DFT results

compound; symmetry; system; experiment; functional; remark; result
RuNi₂Cu₅; C2/m; -; -; SCAN; doubtful: the cells may be in different spin or electronic states, so their differences needn't come from the stated change; density of states within about 0.2 eV of the Fermi level 0.618 states/eV per atom
Sc3Ag4; I4/mmm; (101) surface, ending in half a plane of Sc over Ag and Sc; -; r²SCAN; -; work function 3.44 eV
C₁₄H₈AgN₃O₃; P-1; -; -; r2SCAN+rVV10; -; "electrons per atom (filled shells, N 2p) 3.0; band centre from the valence band top (filled shells, N 2p) -5.71 eV; electrons per atom (filled shells, H 1s) 0.7; band centre from the valence band top (filled shells, H 1s) -6.41 eV"
Na₂ScPaS₄; P2/m; -; -; r²SCAN; -; energy of formation -1.84 eV/atom
cristobalite-type BPO4; I-4; interstitial O; -; r2SCAN with HSE06 band edges; further charges may be stable; "zero phonon line (hole capture at charge -1) 4.81 eV; relaxation energy (hole capture at charge -1) 2.62 eV; emission peak if radiative (hole capture at charge -1) 2.18 eV; emission width at 300 K (hole capture at charge -1) 1.02 eV"
CaMn₂(P₂O₇)₂; P1; -; -; r2SCAN+U; -; "electrons per atom (filled shells, Mn 3d) 4.8; band centre from the valence band top (filled shells, Mn 3d) -3.68 eV; electrons per atom (filled shells, P 3p) 1.1; band centre from the valence band top (filled shells, P 3p) -5.79 eV; electrons per atom (filled shells, O 2p) 5.1; band centre from the valence band top (filled shells, O 2p) -3.44 eV"
HfZrTiS₆; P312; -; -; OFR2; -; hole mass (harmonic mean over directions) 0.706 m_e
FeNi₂S₄; I4₁/amd; Ge_Ni, 1/8 substitution; -; GGA-PBEsol; -; density of states within about 0.4 eV of the Fermi level 0.564 states/eV per atom
TaV₂Sb; Ama2; -; -; r²SCAN; -; bulk modulus 178 GPa
La2Sc2Sn2O; I4/mmm; -; -; r²SCAN; -; "mean Bader charge (La) 1.30 e; mean Bader charge (Sc) 1.53 e; mean Bader charge (Sn) -2.08 e; mean Bader charge (O) -1.50 e"
MoP₄; C2/c; -; -; r²SCAN; -; energy of formation -0.39 eV/atom
Sc3ReO; C2/m; (100) surface; -; r²SCAN; -; work function 3.46 eV
Ca₃Au₉Sb₂; Immm; -; -; r²SCAN; -; volume 22.0 Å³/atom
Ra₄CaS₅; R-3m; -; -; r2SCAN+rVV10; -; "mean Bader basin volume (Ra) 31.7 Å³; mean Bader basin volume (Ca) 15.0 Å³; mean Bader basin volume (S) 37.5 Å³"
Ba₃Se₂S; Immm; holes; -; HSE06 + spin-orbit coupling; -; "Seebeck coefficient at 900 K (doping 1e+18 per cm³) 742 μV/K; Seebeck coefficient at 900 K (doping 1e+19 per cm³) 544 μV/K; Seebeck coefficient at 900 K (doping 1e+20 per cm³) 348 μV/K; Seebeck coefficient at 900 K (doping 1e+21 per cm³) 169 μV/K"
Ca₂V₂O₇; C2/m; -; Ca2V2O7 (P-1): formation enthalpy -3083 kJ/mol (298 K, Kubaschewski's thermochemical tables); GGA-PBEsol; -; energy of formation -2.84 eV/atom
K2TlAsCl6; R3; -; -; r2SCAN+rVV10; -; computed least direct gap with spin-orbit coupling 2.03 eV
GaAlAsP; R3m; T/K = 600; -; r²SCAN; -; "cubic forces at classical thermal displacements percent of harmonic 21; four phonon percent of heat carrying phonons scattering 15; tunnelling percent of conductivity 0.00"
film of CdF₂ (110) on C-type Pr₂O₃ (110); -; -; -; r2SCAN+rVV10 with HSE06 band edges; 4f levels left out; "valence offset (film less substrate) -1.95 eV; conduction offset (film less substrate) -1.77 eV"
Sc₄MgRh₅; P4/mmm; (100) surface plane, terminated by Sc₄Mg over 5 Rh; -; r²SCAN; -; work function 3.33 eV
MnFe₂SnC; C2/m; -; -; r²SCAN; -; "states at the Fermi level per eV per atom of its element (Mn 3d) 0.25; states at the Fermi level per eV per atom of its element (Fe 3d) 0.46; states at the Fermi level per eV per atom of its element (Sn 5s) 0.023; states at the Fermi level per eV per atom of its element (Sn 5p) 0.12; states at the Fermi level per eV per atom of its element (C 2p) 0.054"
ZnGa₂SiAs₄; I-42m; T/K = 600; -; r²SCAN; -; "frequency below which heat is carried (50%) 51 cm-1; frequency below which heat is carried (90%) 110 cm-1"
CdI2-type VTe₂; -; (0001) in-plane biaxial strain of +1.5%; -; rev-vdW-DF2; -; strain normal to the (0001) plane -1.738 %
AgAuIn₂O₄; P-6m2; V_Ag, in equilibrium with the host's decomposition products; -; r2SCAN with HSE06 band edges; -; "formation energy with Fermi level at valence band top (charge 0) 1.11 eV; formation energy with Fermi level at valence band top (charge -1) 1.23 eV"
Ba₅PtAs₂O; Cmc2₁; -; -; r2SCAN+rVV10; -; "elastic constant (C44) 10.7 GPa; elastic constant (C55) 28.3 GPa; elastic constant (C66) 22.2 GPa"
F-43m CdTe(110) on F-43m SiGe(110); -; -; -; r2SCAN+rVV10; -; "work of separation 1.03 J/m²; shortest distance across 2.49 Å; interface dipole -0.63 eV"
TaNiTe₅; Cmcm; -; -; r2SCAN + spin-orbit coupling; The undoped crystal's own electrons and holes change the coefficient by 10 μV/K or more up to 10²¹ per cm³ at 300 K, up to 10²¹ at 600 K and up to 10²¹ at 900 K, and the second set's often at heavier doping and lower temperature too. Those values, of which some even have their sign reversed, hang on the overlap, and on giving electrons and holes the same relaxation time. r2SCAN can close a real gap. HSE06 gives these bands no gap; "undoped conductivity over relaxation time (c, 300 K) 120 ×10¹⁸ per Ω m s; undoped conductivity over relaxation time (c, 600 K) 120 ×10¹⁸ per Ω m s; undoped conductivity over relaxation time (c, 900 K) 120 ×10¹⁸ per Ω m s"
LiTlTeS₃; Cmcm; -; -; r²SCAN; -; "unscreened plasma energy of free electrons 2.24 eV; least unscreened plasma energy over polarisations 0.45 eV; lowest plasmon 18.03 eV; sunlight absorbed by an opaque piece 60 %; daylight through a 10 nm film 34 %; width of hyperbolic range 0.55 eV"
melt-quenched amorphous In₀.₅₃Ga₀.₃₇Zn₀.₁O₁.₄₅; -; -; -; r2SCAN+rVV10; a learned potential made the glass; "density 6.205 g/cm³; Young's modulus 106 GPa; mean coordination of the cations 5.06; mean bond length 2.052 Å; formation energy -1.84 eV/atom"
AcZnPa₂N₅; I4/mcm; -; -; r²SCAN; -; mean electron mass 0.94 m_e
CuAu-ordered CuGaS₂; P-4m2; -; CuGaS2 (I-42d): volume 18.72 Å³/atom (diffraction); r²SCAN; -; volume 18.6 Å³/atom
NbCo; Pnma; -; -; MACE-MPA-0 (machine-learned potential); -; energy of formation -0.12 eV/atom